Calculated properties

SeTe (P3_221) by DD-r2SCANH with spin-orbit coupling → calculated band gap 0.90 eV [experimental value: Se0.5Te0.5 (alloy, P3121): optical gap = 0.75 eV (approximate, nominal composition, optical absorption)]
Br5Cs2MoO (I4mm), -1.5% biaxial strain parallel to (001) by AM05 → calculated band gap 0.32 eV
Au2Hg2MgY (P-3m1) by HSE → calculated band gap 0.00 eV
CdTiO3 (cadmium titanate) (R3c), at the lattice parameters of MgTiO3 by SG4 → calculated band gap 2.45 eV [experimental value: unstrained CdTiO3 (phase not stated): band gap = 2.8 eV]
Br3InTl2 (R-3c) by HSE → calculated band gap 1.81 eV
ordered Ta0.5Nb0.5Ru (P4/mmm) by GGA-PBEsol → calculated band gap 0.00 eV
In31OsS32Te16 (Cm) by HSE → calculated band gap 1.41 eV
1T-titanium diselenide (P-3m1), -1.5% uniaxial strain parallel to [1-100] by HSE06+D3(BJ) → calculated band gap 0.00 eV [experimental value: unstrained TiSe2 (1T, normal state (1x1x1), P-3m1): band gap = 0.07 eV (300 K, earlier equilibrium experiments)]
CsB3O5 (cesium triborate) (P2_12_12_1) by HSE → calculated band gap 7.21 eV [experimental value: optical gap = 7.42 eV (absorption edge)]
NaH2PO4 (sodium dihydrogen phosphate) (Fdd2) by GGA-PBEsol → calculated band gap 5.71 eV
PdS2U (P2_1/c) by HSE → calculated band gap 1.19 eV
Cu5NiRh4 (P3m1), +1% equibiaxial strain in (0001), other strain components zero by HISS → calculated band gap 0.00 eV
AtCl3Nb (Immm) by r2SCAN+rVV10 → calculated band gap 1.19 eV
B2N4Sr3 (Pm-3m) by HSE → calculated band gap 3.03 eV
Ni2TaTe2 (Pnma), ultrathin sheet, 1-layer-thick film by HSE06+D3(BJ) → calculated band gap 0.00 eV
C8H12O2 (P2_1/c) by HSE → calculated band gap 5.88 eV
Ag2SSe3SiZn (Cm), +2.4% biaxial strain parallel to (001) by GW (G0W0@r2SCAN) → calculated band gap 1.81 eV
Ga3Ge2O14Sr3Ta (P321) by HSE → calculated band gap 5.34 eV
Cl3CuZn (C2/m) by HSE → calculated band gap 3.29 eV
Al2BaPdPt (Cmme) by HISS → calculated band gap 0.00 eV
Ag2HgGeO4 (Fmm2) by HSE → calculated band gap 0.87 eV
CaInSY2 (P4/mmm), at the lattice parameters of CaLa2InS by GGA-PBEsol → calculated band gap 0.00 eV
α2-trititanium aluminide, (10-11)-oriented surface, 13.5 Å thin film by HSE → calculated band gap 0.00 eV [experimental value: bulk Ti3Al (P63/mmc): band gap = 0 eV (metallic, no gap)]
Al2O5SrZn (C2) by DD-PBE0 → calculated band gap 5.65 eV